Computed values

When LiYMn3O8 (Cm, monoclinic) is calculated with derived from a Pourbaix diagram (r²SCAN+U, with tabulated energies of ions and oxides), the largest thermodynamic driving force for aqueous decomposition at pH 14 over the 0.6 to 1.5 V potential window, normalized per Mn atom is 0.64 eV.